First-principles data

Compound, Symmetry, Case, Functional, Remark, Maximum zone-center phonon frequency (no LO-TO splitting) [cm-1], observed
tetragonal barium strontium iron oxide BaSr₂Fe₂O₆, I4/mmm, -, r2SCAN+U, without LO-TO splitting, 663, -
rock-salt tantalum(IV) carbide, Fm-3m, -, GGA-PBEsol, without LO-TO splitting, 561, -
Heusler SnFeCo₂, -, -, HSE, without LO-TO splitting, 227, -
monoclinic Mg-Cd-Sc-In compound Mg₂CdSc₆In₃, C2/m, -, HSE, without LO-TO splitting, 284, -
hexagonal cesium lithium sulfide CsLiS, P-6m2, -, GGA-PBEsol, without LO-TO splitting, 359, -
V2TaSn, Cmcm, -, r²SCAN, without LO-TO splitting, 285, -
MnFe3In4, P4/mmm, -, MACE-MPA-0 (machine-learned potential), without LO-TO splitting, 195, -
tetragonal iridium silicide Ir₈Si, I4/mmm, -, GGA-PBEsol, without LO-TO splitting, 238, -
orthorhombic Li-Sr-Bi compound LiSrBi, Pnma, -, r2SCAN+rVV10, without LO-TO splitting, 325, -
rhombohedral zinc chromium fluoride ZnCrF₆, R-3, -, GGA-PBEsol, without LO-TO splitting, 628, -
monoclinic C₇H₇MgNO₆, C2/c, -, r2SCAN+rVV10, without LO-TO splitting, 3412, -
V2TiWS8, Pmm2, -, rVV10, without LO-TO splitting, 398, -
euclase (BeAlSiO₅H), -, -, r²SCAN, without LO-TO splitting, 3735, -
tetragonal Mo-Co compound MoCo, P4/mmm, on the lattice of MoIr, MACE-MPA-0 (machine-learned potential), without LO-TO splitting, 132, -
NiCuSb2, P-3m1, -, r²SCAN, without LO-TO splitting, 226, -
sulvanite NbCu₃Te₄, P-43m, -, r2SCANh, without LO-TO splitting, 267, -
hexagonal MoWTe₂S₂, P-6m2, -, r2SCAN+rVV10, without LO-TO splitting, 408, -
rhombohedral bismuth selenide Bi₈Se₉, R-3m, -, r2SCAN+rVV10, without LO-TO splitting, 178, -
monoclinic GaAlCa₂Sb₂O₁₀, C2, -, r²SCAN, without LO-TO splitting, 859, -
tetragonal zirconium titanium nickel germanide ZrTiNi₂Ge₄, P4mm, at 10 GPa, GGA-PBEsol, without LO-TO splitting, 305, -
cubic Hf-Sn compound HfSn, P2₁3, -, r²SCAN, without LO-TO splitting, 191, -
Hg3ZnS2Te2, Pmm2, -2.4% biaxial strain in the (001) plane, r²SCAN, without LO-TO splitting, 264, -
hexagonal niobium monotelluride (NbTe), P-6m2, -, DFT-LDA, without LO-TO splitting, 243, -
2H-WS2, P63/mmc, +4.5% shear strain between [0001] and [1-100], r2SCAN+D3(BJ), without LO-TO splitting, 445, "unstrained WS2 (P63/mmc): highest zone-centre phonon 438.3 cm⁻¹ (powder, 300 K, infrared reflectance)"